[experimental] CoCl2 (R-3m, hexagonal axes, Z = 3, diffraction): unit cell volume = 189.8 Å³, or 21.09 Å³ per atom
[experimental] MgAlB4 (P6/mmm, Z = 1, 298 K, synchrotron X-ray powder diffraction): unit cell volume = 54.07 Å³, or 9.01 Å³ per atom
[experimental] GdFe2 (MgCu2 type, Fd-3m, Z = 8): unit cell volume = 404.2 Å³, or 16.84 Å³ per atom
[experimental] MgI2 (P-3m1, Z = 1, 150 K, diffraction): unit cell volume = 102.5 Å³, or 34.18 Å³ per atom